First-principles data

r2SCAN+rVV10 predicts that tetragonal Pt₂Si₂Y (space group #139) has a volume of 17.0 Å³/atom.
PBEsol predicts that tetragonal InPt₂U (space group #139) has a volume of 19.1 Å³/atom.
r2SCAN gives tetragonal CHgN₂ (space group #122) a volume of 15.9 Å³/atom. When CHgN2 (P21/c) is measured, the volume is 15.25 Å³/atom (diffraction).
r2SCAN gives BaAg2Sn (space group R-3m) a volume of 28.6 Å³/atom.
HSE12s gives tetragonal Ge₂Ta₂TiZr (space group #107) a volume of 17.8 Å³/atom.
HSE06 gives tetragonal CoGe₂Ni₄PdPt₂Si₂ (space group #107) a volume of 12.5 Å³/atom.
HSE06 predicts that monoclinic LaO₄Sr (space group #8) (+2.25% (100) biaxial strain) has a volume of 16.9 Å³/atom.
r2SCAN gives rhombohedral ClH₄K₅ (space group #166) a volume of 24.5 Å³/atom.
r2SCAN predicts that orthorhombic Al₂B₂InN₅ (space group #44) (-3% [001] uniaxial strain) has a volume of 9.1 Å³/atom.
r2SCAN gives hexagonal Au₄BaSr (space group #191) a volume of 26.9 Å³/atom.
r2SCAN predicts that a random solid solution of (Ta₀.₆₂₅V₀.₃₇₅)₂O₅ (space group #15) has a volume of 11.3 Å³/atom.
PET-OMAD-S (machine-learned potential) gives Ga5BP4Sb2 (space group P3m1) a volume of 21.0 Å³/atom.
r2SCAN gives CuAu7 (space group Fm-3m) a volume of 16.9 Å³/atom.
r2SCAN+rVV10 predicts that rhombohedral Cl₈CsGa₂Rb (space group #148) has a volume of 31.0 Å³/atom.
r2SCAN+rVV10 predicts that cubic P₃Sr₄ (space group #220) has a volume of 28.0 Å³/atom.
r2SCAN predicts that Nb6IrSb (space group Pm-3) has a volume of 17.7 Å³/atom.
SCAN+rVV10 predicts that Mg2Cu6C (space group Fm-3m) has a volume of 12.0 Å³/atom.
r2SCAN+rVV10 gives monoclinic CaCl₆Ir (space group #12) a volume of 28.1 Å³/atom.
r2SCAN predicts that orthorhombic Nb₃PdV₅ (space group #44) has a volume of 15.1 Å³/atom.
r2SCAN-L predicts that hexagonal Ge₂IrMg₄Pd (space group #187) has a volume of 17.5 Å³/atom.
LDA gives D03-ordered AlFe₃ (-2% (111) biaxial strain) (remark: doubtful) a volume of 10.3 Å³/atom.
PBEsol predicts that orthorhombic Ga₄HfTi₂ (space group #71) has a volume of 16.1 Å³/atom.
r2SCAN+rVV10 predicts that monoclinic Sc₆SnTe₅ (space group #12) has a volume of 25.2 Å³/atom.
rVV10 predicts that anatase (O₂Ti) has a volume of 11.8 Å³/atom. Experiment gives it a volume of 11.35 Å³/atom (298 K, diffraction).
r2SCAN+rVV10 gives monoclinic AuGe₅Te₄ (space group #8) a volume of 24.9 Å³/atom.
r2SCAN predicts that rhombohedral As₃Ga₂In₂Sb (space group #160) has a volume of 27.2 Å³/atom.
r2SCAN+rVV10 predicts that Rb3Hg2Br5Cl2 (space group I4/mmm) has a volume of 34.2 Å³/atom.
PBEsol gives tetragonal CdI₄Li₂ (space group #111) (+1.2% (001) biaxial strain) a volume of 35.7 Å³/atom.
vdW-DF-cx gives RaSnF6 (space group R-3) (at 12 GPa) a volume of 12.9 Å³/atom.
PBEsol gives CuAu-I-type MnPt a volume of 13.9 Å³/atom. In the lab, MnPt (P4/mmm) shows a volume of 13.79 Å³/atom (diffraction).
r2SCAN predicts that tetragonal Au₄GaLa₂Si₃ (space group #115) has a volume of 19.9 Å³/atom.
PBEsol gives tetragonal Br₂GeI₂Rb₂ (space group #139) (-2% (001) biaxial strain) a volume of 36.9 Å³/atom.